Calculations on CsNbOBrCl3 in P1 (on the lattice of CsVOBrCl3) with HSE yield a computed Eg^dir of 3.416 eV.
With r²SCAN, we obtain for beta-Li3TaO4 (at a pressure of 5 GPa) a computed Eg^dir of 5.115 eV. In experiments on Li3TaO4 (C2/c) at ambient pressure, the smallest direct gap is 4.85 eV (diffuse reflectance).